CaAgSn₃ (I4mm) / DFT-r2SCAN / volume: 27.4 Å³ per atom
zinc-blende magnesium telluride / DFT (LDA) / volume: 32.5 Å³ per atom; vs observed: MgTe (P63mc): volume 32.42 Å³/atom (diffraction)
Zr₃CrAl₂C₂ (P3m1) / DFT-HSE06 (remark: doubtful) / volume: 16.1 Å³ per atom
SiGe₈C (R3m) / DFT (LDA) / volume: 20.2 Å³ per atom
TiNbAlB₆ (P6̄m2) / DFT-r2SCAN / volume: 8.7 Å³ per atom
Ba3CaRhO6 (R-3c) / DFT-r2SCAN / volume: 16.1 Å³ per atom
RbMnPaSe3 (Cmcm) / r2SCAN+rVV10 / volume: 28.4 Å³ per atom
Ca₈AgIn₂ (C2/m) / DFT-r2SCAN / volume: 33.0 Å³ per atom
LaZrO2 (P2/c) / DFT-r2SCAN / volume: 17.9 Å³ per atom
Pt₃Sn₂Sb (Cmcm) / r2SCAN+rVV10 / volume: 20.3 Å³ per atom
La₂Au (Pnma) / DFT-PBEsol / volume: 28.9 Å³ per atom
NiPTe (Pbcn) / r2SCAN+rVV10 / volume: 18.8 Å³ per atom
aluminum telluride (I4₁md) / SG4 / volume: 34.2 Å³ per atom
La₂MgVO₆ (P2₁/c) / r2SCAN+U / volume: 12.0 Å³ per atom
ordered In₀.₂₅Ga₀.₇₅As (Pmm2) / DFT (LDA) / volume: 23.5 Å³ per atom
SrMgPt₄Sn₂ (R3̄m), +0.5% uniaxial strain along [0001] / DFT-PBEsol / volume: 19.8 Å³ per atom
GeSi₄C (Cm) / DFT-r2SCAN / volume: 17.1 Å³ per atom
Cs₃TlSb₂ (Ibam) / r2SCAN+rVV10 / volume: 46.8 Å³ per atom
FrAm2F8 (C2/m) / DFT-r2SCAN / volume: 16.6 Å³ per atom
CeCo₃B₂ (P6/mmm) / MS2 / volume: 10.9 Å³ per atom; vs observed: volume 11.23 Å³/atom (diffraction)
Ba₃SnO₅ (P4̄3m) / MACE-MPA-0 (machine-learned potential) / volume: 21.4 Å³ per atom
Ni₅Cu₇ (P3m1), -1.2% biaxial strain in the (0001) plane / DFT-PBEsol / volume: 10.7 Å³ per atom
C₁₄H₁₈Br₂At₂N₂ (P1̄), -0.75% uniaxial strain along [100] / DFT-PBEsol (remark: doubtful: the cell isn't fully relaxed) / volume: 13.2 Å³ per atom
Ni₅Rh₂Pt₅ (C2/m) / DFT-r2SCAN / volume: 13.3 Å³ per atom
MgMn₂Se₄ (Fd3̄m) / DFT-r2SCAN / volume: 22.8 Å³ per atom
Mg₂ZnN₂ (R3̄m) / DFT-r2SCAN / volume: 13.7 Å³ per atom
lanthanum nitride (P6₃/mmc) / AM05 / volume: 21.1 Å³ per atom; vs observed: LaN (Fm-3m): volume 18.50 Å³/atom (diffraction)
C₆H₁₄N₂ (P2₁/c), +0.75% biaxial strain in the (001) plane / PET-MAD-S 1.6+D3(BJ) (machine-learned potential) / volume: 7.6 Å³ per atom; vs observed: unstrained C6H14N2 (P21/c): volume 8.56 Å³/atom (170 K, diffraction)
Zr₄C₂AsSe (P6̄m2) / PET-MAD-S 1.6 (machine-learned potential) / volume: 16.4 Å³ per atom
cubic triniobium tin / r2SCAN+D3(BJ)-ATM / volume: 18.5 Å³ per atom; vs observed: volume 18.49 Å³/atom (diffraction)
CuPdO₂ (Pmmm) / DFT-HSE06 / volume: 11.7 Å³ per atom
AgCdAsTe₃ (Cc) / r2SCAN+rVV10 / volume: 29.4 Å³ per atom